Task: estimate the r2SCAN+rVV10 result for F6HgW [R-3] (no spin).
Answer: mass density 5.77 g/cm^3 and atomisation energy per atom 4.27 eV per atom

Q: What does DFT-PBEsol give for ZrSiC2 [R3m] (remark: doubtful: the cell is unstable against strain in DFT)?
A: The c11 is 283.4 GPa, the c12 is 93.17 GPa, the c13 is 96.33 GPa, the c33 is 363.1 GPa and the c44 is -18.63 GPa.

Task: estimate the rev-vdW-DF2 result for P2Se6Zn2 [P-31m].
Answer: formation enthalpy -0.28 eV per atom

Q: What does DFT-r2SCAN give for CuMn4P4Rb3 [Amm2]?
A: The mass density is 4.17 g/cm^3, the energy relative to competing phases is 57 meV atom⁻¹ and the atomisation energy per atom is 3.26 eV per atom.

Q: What does DFT-r2SCAN give for ordered Na1.6Li0.4O [R-3m]?
A: The mass density is 2.40 g/cm^3, the energy relative to competing phases is 40 meV atom⁻¹ and the atomisation energy per atom is 3.17 eV per atom.

Task: estimate the DFT-r2SCAN result for half-Heusler FeSbTi.
Answer: rms Fermi velocity 4.15 10⁵ m/s

Task: estimate the r2SCAN+rVV10 result for Cs3AsCl6 [R-3c].
Answer: atomic volume 36.5 Å^3/atom

Task: estimate the r2SCAN, of the electrons alone, at long wavelengths result for NaSnAs [P63mc].
Answer: Δn 0.613 and optical index n 3.190

Task: estimate the DFT-r2SCAN result for C2CoK2O6 [R-3m].
Answer: largest atom-resolved magnetic moment 2.59 Bohr magnetons, saturation magnetization 0.00 T and E(lowest non-FM order) − E(FM) -12 meV per magnetic atom

Task: estimate the DFT-r2SCAN result for PtCu3 [Pm-3m] (+1.5% biaxial strain in the (111) plane).
Answer: ab-plane ρ × λ 9.843 10⁻¹⁶ Ω m², ρλ figure of merit for c-axis transport 7.741 10⁻¹⁶ Ω m², strain energy 5.112 meV atom⁻¹ and average in-plane stress (tensile positive) 4.290 GPa

Q: What does PBEsol+DMFT at 600 K give for Cr3O5 [C2/c] (double counting: following, kelvin: 600)?
A: The minimum of the magnetic-ion character at the VBM and at the CBM (DMFT, 0 if gapless or if the gap is set by a wide band) is 0.0 % and the DMFT lasting moment m averaged over the Cr sites is 2.6 Bohr magnetons.

Task: estimate the DFT-PBEsol result for tetragonal PbTiO3 [P4mm] (+2.4% biaxial strain in the (001) plane).
Answer: atomic volume 12.6 Å^3/atom
When unstrained PbTiO3 (P4mm) is measured, the volume is 12.66 Å³/atom (90 K, diffraction).